Computed values

## ZrMnGe (I4/mmm)
r2SCAN results
maximum atomic magnetic moment μ_max: 3.63 μ_B
saturation magnetization: 0.00 T
spin polarization ratio at the Fermi energy (absolute value): 0.00 %
FM stabilisation energy against the most favourable competing order: -44 meV per magnetic atom

## Sc4TiCo5 (P4/mmm)
r2SCAN results
maximum atomic magnetic moment μ_max: 1.25 μ_B
saturation magnetization: 0.13 T
spin polarization ratio at the Fermi energy (absolute value): 36 %

## Tb2Fe14Ga3C2 (C2/m)
r2SCAN results
remark: 4f moments left out
maximum atomic magnetic moment μ_max: 2.85 μ_B
saturation magnetization: 1.43 T
spin polarization ratio at the Fermi energy (absolute value): 0.00 %
FM stabilisation energy against the most favourable competing order: 46 meV per magnetic atom

## Ba3O (Cmme)
r²SCAN+rVV10 results
remark: the magnetic order is undecided
maximum atomic magnetic moment μ_max: 0.32 μ_B
saturation magnetization: 0.06 T
spin polarization ratio at the Fermi energy (absolute value): 37 %

## Eu3Pt2 (R-3)
r2SCAN results
maximum atomic magnetic moment μ_max: 6.82 μ_B
saturation magnetization: 1.85 T
spin polarization ratio at the Fermi energy (absolute value): 44 %
FM stabilisation energy against the most favourable competing order: 13 meV per magnetic atom

## Y2CoVN4 (P-1)
r2SCAN results
maximum atomic magnetic moment μ_max: 1.94 μ_B
saturation magnetization: 0.00 T
FM stabilisation energy against the most favourable competing order: -10 meV per magnetic atom

## K3Mn2O8 (P2_1/m)
HSE06 results
remark: the magnetic order is undecided
maximum atomic magnetic moment μ_max: 0.78 μ_B
saturation magnetization: 0.06 T
FM stabilisation energy against the most favourable competing order: 0.0 meV per magnetic atom

## Gd2FeSbO7 (Imma)
r²SCAN+U results
remark: the magnetic order is undecided
maximum atomic magnetic moment μ_max: 6.85 μ_B
saturation magnetization: 0.00 T
FM stabilisation energy against the most favourable competing order: -21 meV per magnetic atom

## SnV2O5 (C2/c)
r²SCAN+U results
maximum atomic magnetic moment μ_max: 1.49 μ_B
saturation magnetization: 0.52 T
FM stabilisation energy against the most favourable competing order: 1 meV per magnetic atom

## Rb6Au2Se (Immm)
r²SCAN+rVV10 results
remark: the magnetic order is undecided
maximum atomic magnetic moment μ_max: 0.05 μ_B
saturation magnetization: 0.04 T
spin polarization ratio at the Fermi energy (absolute value): 16 %

## NaCr2Te4 (R-3m)
r²SCAN+rVV10 results
maximum atomic magnetic moment μ_max: 3.15 μ_B
saturation magnetization: 0.00 T
spin polarization ratio at the Fermi energy (absolute value): 0.00 %
FM stabilisation energy against the most favourable competing order: -9 meV per magnetic atom

## VWO4 (Pc)
r²SCAN+U results
maximum atomic magnetic moment μ_max: 1.51 μ_B
saturation magnetization: 0.47 T

## K2Ti3O6 (P2_1/m)
r2SCAN results
maximum atomic magnetic moment μ_max: 0.41 μ_B
saturation magnetization: 0.00 T

## B20 iron germanide
r2SCAN results
maximum atomic magnetic moment μ_max: 2.26 μ_B
saturation magnetization: 0.00 T
spin polarization ratio at the Fermi energy (absolute value): 0.00 %
FM stabilisation energy against the most favourable competing order: -16 meV per magnetic atom
experiment: ordered moment = 1 μB (for Fe), saturation moment per atom = 0.5 μB (cubic B20)

## FeSc2Al2O6N (P63mc)
r²SCAN+U results
maximum atomic magnetic moment μ_max: 3.63 μ_B
saturation magnetization: 0.00 T
FM stabilisation energy against the most favourable competing order: -413 meV per magnetic atom

## Hf4NiIr (I422)
r2SCAN results
maximum atomic magnetic moment μ_max: 0.07 μ_B
saturation magnetization: 0.04 T
spin polarization ratio at the Fermi energy (absolute value): 4 %